BaHfS3 (C2/m) was studied in r2SCAN+rVV10, where its EFG tensor eigenvalue Vzz for Ba equals 5.24 ×10²¹ V/m², its ηQ(Ba) equals 0.58, its magnitude of the Ba quadrupole coupling constant equals 29.9 MHz and its highest Ba NQR frequency equals 15.7 MHz. K3AsP2 (C2/c, #15) (+0.8% [100] uniaxial strain) was studied in DFT-HSE06 (remark: doubtful), where its hole conductivity effective mass (directional harmonic mean) equals 2.282 m0. indium phosphide (InP) was studied in Vashishta (force field), where its atomic volume equals 25.3 Å3/atom. In experiments on it, the volume is 25.03 Å³/atom (diffraction). Rb2Pu3O14Te2 (P-1, #2) was studied in DFT-r2SCAN, where its ΔE_hull equals 21 meV per atom, its cohesive energy (E_coh) equals 4.88 eV atom⁻¹, its mass density equals 6.10 g/cc and its formation energy per atom including spin-orbit coupling equals -2.281 eV atom⁻¹.